First-principles data

* Co-Pt-Cu compound CoPt5Cu6 [P-62m, No. 189]: PBEsol+DMFT Sommerfeld constant 45.23 mJ/(mol K²)
* NiCaPN(100) [P4/nmm, No. 129], thickness t = 7.2 Å: PBEsol+DMFT Sommerfeld constant 3.140 mJ/(mol K²)
* Ir-Co-Zn compound Ir2CoZn [P4mm, No. 99], (110) surface plane, thickness t = 3.8 Å: PBEsol+DMFT Sommerfeld constant 70.48 mJ/(mol K²)
* titanium tantalum aluminum carbide TiTaAlC [P-3m1, No. 164]: PBEsol+DMFT Sommerfeld constant 2.476 mJ/(mol K²)
* molybdenum germanide MoGe2 [Fddd, No. 70]: PBEsol+DMFT Sommerfeld constant 0.903 mJ/(mol K²)
* Ti8Ta [I4/mmm], (110) surface, 6.1 Å film: PBEsol+DMFT Sommerfeld constant 57.078 mJ/(mol K²)
* ruthenium oxide RuO2 [C2/m, No. 12]: PBEsol+DMFT Sommerfeld constant 7.155 mJ/(mol K²) [measured: RuO2 (P42/mnm): Sommerfeld coefficient = 5.13 mJ/(mol K²) (from 1.1 to 10 K, from the heat capacity, on a single crystal)]
* TiRuFeAl [F-43m], (110) surface, 6.3 Å film: PBEsol+DMFT Sommerfeld constant 21.416 mJ/(mol K²)
* niobium vanadium carbide Nb2VC3 [P4/mmm, No. 123]: PBEsol+DMFT Sommerfeld constant 8.208 mJ/(mol K²)
* hafnium manganese phosphide HfMn2P2 [I4/mmm, No. 139]: PBEsol+DMFT Sommerfeld constant 10.140 mJ/(mol K²)
* InPd4BiSb2 [Cm], Imm2 order: PBEsol+DMFT Sommerfeld constant 7.280 mJ/(mol K²)
* Ta-Ni-Cu compound TaNiCu [P-6m2, No. 187]: PBEsol+DMFT Sommerfeld constant 5.601 mJ/(mol K²)
* titanium platinum selenide TiPtSe4 [P-3m1, No. 164]: PBEsol+DMFT Sommerfeld constant 3.816 mJ/(mol K²)
* ZrV2N4 [Cmcm]: PBEsol+DMFT Sommerfeld constant 8.246 mJ/(mol K²)
* CsVAs2 [Fd-3m]: PBEsol+DMFT Sommerfeld constant 5.108 mJ/(mol K²)
* Nb-Cr-Mn compound Nb2CrMn [Fm-3m, No. 225]: PBEsol+DMFT Sommerfeld constant 9.712 mJ/(mol K²)
* iron copper silicide FeCuSi [Cmcm, No. 63]: PBEsol+DMFT Sommerfeld constant 13.407 mJ/(mol K²)
* Ni2LaB2C [I4/mmm, No. 139]: PBEsol+DMFT Sommerfeld constant 5.418 mJ/(mol K²)
* lanthanum nickel antimonide LaNiSb [P6_3/mmc, No. 194]: PBEsol+DMFT Sommerfeld constant 3.738 mJ/(mol K²)
* Ti-Nb-V compound TiNbV4 [F-43m, No. 216]: PBEsol+DMFT Sommerfeld constant 43.458 mJ/(mol K²)
* Cr-Ir compound CrIr3 [Pm-3m, No. 221]: PBEsol+DMFT Sommerfeld constant 17.536 mJ/(mol K²)
* Ru-Pt compound RuPt3, (110) surface slab, ~10 Å slab cut parallel to the {100} planes of the cubic parent structure: PBEsol+DMFT Sommerfeld constant 15.132 mJ/(mol K²)
* V-Rh compound V2Rh3 [Immm, No. 71]: PBEsol+DMFT Sommerfeld constant 16.140 mJ/(mol K²)
* Hf-Pd-Pt-Au compound Hf2PdPt3Au2 [C222, No. 21]: PBEsol+DMFT Sommerfeld constant 5.256 mJ/(mol K²)